DFT results

hybrid DFT (HSE06) run on delta-WN (P-6m2), +2% biaxial strain in the (10-10) plane finished: calculated E_gap = 0.00 eV
DFT (r2SCAN) run on monoclinic K(H₂SO₄)(HSO₄) (#14) finished: calculated E_gap = 6.54 eV
hybrid DFT (HSE06) run on monoclinic SnGe₂Te₄ (#12) finished: calculated E_gap = 0.00 eV
HISS run on monoclinic Ba₂Ca₂Au₄As₃P (#8), external pressure of 3 GPa finished: calculated E_gap = 0.00 eV
hybrid DFT (HSE06) run on Cs2PbBr6 (Fm-3m), on the lattice of Cs2TiBr6 finished: calculated E_gap = 1.39 eV
hybrid DFT (HSE06) run on Ti3O5 (Cmc21) finished: calculated E_gap = 1.33 eV [measured: Ti3O5 (C2/m): band gap = 0.14 eV]
r²SCAN+rVV10 run on triclinic C₁₈H₁₃N₃O (#2) finished: calculated E_gap = 2.87 eV
optB88-vdW run on Ga3AlN3P (R3m) finished: calculated E_gap = 0.25 eV
hybrid DFT (HSE06) run on cubic SnO₂ (#227) finished: calculated E_gap = 3.68 eV [measured: SnO2 (P42/mnm): band gap = 3.6 eV (n-type)]
G0W0 with spin-orbit coupling run on rhombohedral SrCa₂(PO₄)₂ (#166) finished: calculated E_gap = 8.74 eV
DFT (r2SCAN) run on orthorhombic NiBi (#63) finished: calculated E_gap = 0.00 eV [measured: NiBi (B8_1, P63/mmc): band gap = 0 eV (a metal, no gap)]
DFT (r2SCAN) run on monoclinic HfWS₂Se₂ (#12), in the unit cell of HfTiS₂Se₂ finished: calculated E_gap = 0.00 eV
r²SCAN+rVV10 run on FeB-type HfSi (#62) finished: calculated E_gap = 0.00 eV
hybrid DFT (HSE06) run on trigonal Cd₄Zn₄Se₇Te (#156) finished: calculated E_gap = 0.76 eV
PBEsol0 run on monoclinic C₃H₆CrN₂O₆ (#11), ε_biax = -2.25% in the (001) plane finished: calculated E_gap = 3.58 eV
hybrid DFT (HSE06) run on rhombohedral Hg₄PbTe₅ (#166), in the unit cell of Cd₄PbTe₅ finished: calculated E_gap = 0.00 eV